Calculated properties

According to DFT (r2SCAN), Mg₄RhPd [P4/mmm, tetragonal] has a bulk modulus K of 69 GPa.
According to DFT (r2SCAN), Ba₂Pd₆AgGe [C2/m, monoclinic] has a bulk modulus K of 72 GPa.
At the DFT (r2SCAN) level, GeSiS₄ [I-4, tetragonal] shows a bulk modulus K of 27 GPa.
Measurements on TaB2 (P6/mmm) find a bulk modulus of 336.3 GPa (AlB2-type hexagonal, powder, equation of state from high-pressure X-ray diffraction). According to rev-vdW-DF2, AlB2-type tantalum diboride [P6/mmm, hexagonal] has a bulk modulus K of 309 GPa.
At the r2SCANh level, L12 ZrRh3 [Pm-3m] shows a bulk modulus K of 239 GPa.
According to DFT (r2SCAN), La₂MgAu₃Zn₄ [P-4m2, tetragonal] has a bulk modulus K of 83 GPa.
At the r2SCAN+rVV10 level, AgAuSe [P2₁, monoclinic] shows a bulk modulus K of 38 GPa.
According to DFT (r2SCAN), Dy₅AsS₅ [C2/m, monoclinic] has a bulk modulus K of 80 GPa.
At the hybrid DFT (HSE06) level, Zr2TiZn [P4/mmm] shows a bulk modulus K of 103 GPa.
According to r2SCAN+rVV10, BaCaBi [I4/mmm, tetragonal] has a bulk modulus K of 30 GPa.
At the DFT (r2SCAN) level, NiPdO₃ [P2₁/c, monoclinic] shows a bulk modulus K of 218 GPa.
According to r2SCAN+rVV10, YZrBi [P4/nmm, tetragonal] has a bulk modulus K of 80 GPa.
At the DFT (r2SCAN) level, Sc₃GaC [Pm-3m, cubic] shows a bulk modulus K of 108 GPa.
When Fe3S (I-4) is measured, the bulk modulus is 156 GPa (Cr3P type, 300 K, isothermal, fitted with K' = 3.8, NaCl B2 pressure scale, x-ray diffraction compression). At the DFT (r2SCAN) level, Fe₃S [I-4, tetragonal] shows a bulk modulus K of 139 GPa.
According to DFT (r2SCAN), MgIr₂Sn₂ [Pmmn, orthorhombic] has a bulk modulus K of 140 GPa.
According to DFT (r2SCAN), SrPd(SO₄)₂ [R-3, rhombohedral] has a bulk modulus K of 67 GPa.
According to DFT (r2SCAN), CuZnPdO₄ [Imma, orthorhombic] has a bulk modulus K of 169 GPa.
At the MACE-MPA-0 (machine-learned potential) level, Al₂Zr₂Se₃S₃ [Pm, monoclinic] shows a bulk modulus K of 50 GPa.
According to DFT (r2SCAN), NaAg₃O₄ [Pm-3n, cubic] has a bulk modulus K of 137 GPa.
According to r2SCAN+rVV10, Ca(H2PO4)2·H2O [P-1] has a bulk modulus K of 45 GPa.
At the DFT (r2SCAN) level, CoPt₅Cu₄ [P4/mmm, tetragonal] shows a bulk modulus K of 215 GPa.
According to MACE-MPA-0 (machine-learned potential), Sr₆Al₂O [Fm-3m, cubic] has a bulk modulus K of 25 GPa.
According to DFT (r2SCAN), K₃CdH₅ [I4/mcm, tetragonal] has a bulk modulus K of 17 GPa.
According to DFT (r2SCAN), Y₃IrAg₂ [Cmmm, orthorhombic] has a bulk modulus K of 87 GPa.